Calculated properties

Formula; Symmetry; Case; Functional; Remark; Calculated band-gap energy [eV]; experimental value
monoclinic Ba2TeO5; No. 15; -; r2SCANh; -; 4.28; -
hexagonal Ga4SiC4; No. 186; -; PBE0; -; 2.42; -
orthorhombic K2NaI3; No. 71; -; DFT-HSE06; -; 4.80; -
orthorhombic Al5PBi2Sb2; No. 44; -; mTASK; -; 1.68; -
rhombohedral AgBi2US6; No. 146; -; DFT-HSE06; -; 2.18; -
rhombohedral magnesium thioaluminate; No. 166; -; HSE06+D3; -; 2.94; MgAl2S4 (Pnma): band gap = 4.14 eV (single crystal, 300 K, optical energy gap)
orthorhombic GaAlNAs; No. 17; +2% biaxial strain in the (010) plane; DFT-r2SCAN; -; 0.00; -
monoclinic hafnium(IV) nitride; No. 12; -; DFT-HSE06; -; 1.89; Hf3N4 (I-43d): band gap = 1.8 eV (at an unstated temperature, by x-ray absorption and emission)
rhombohedral Ga3Al2P3Sb2; No. 160; on the lattice of Ga3Al2P3As2; DFT-HSE06; -; 0.61; -
rhombohedral Ga3AlP3Sb; No. 160; on the lattice of Ga3AlAs3Sb; HISS; -; 0.84; -
Zn2CdHg2Se2Te3; P1; Cm order with 54% unlike pairs; DFT-HSE06; -; 1.00; -
monoclinic Na2Pd(NO3)4; No. 14; -; DFT-HSE06; -; 3.93; -
monoclinic Ce2Br2Cl3; No. 12; -; DFT-HSE06; -; 1.11; -
orthorhombic CaLu2O4; No. 62; -; GW (G0W0@r2SCAN); -; 6.16; -
rhombohedral KLaO2; No. 166; -; DFT-HSE06; -; 5.23; -
triclinic Ca2AlCoO5; No. 1; -; DFT-r2SCAN; not the ground state; 0.59; -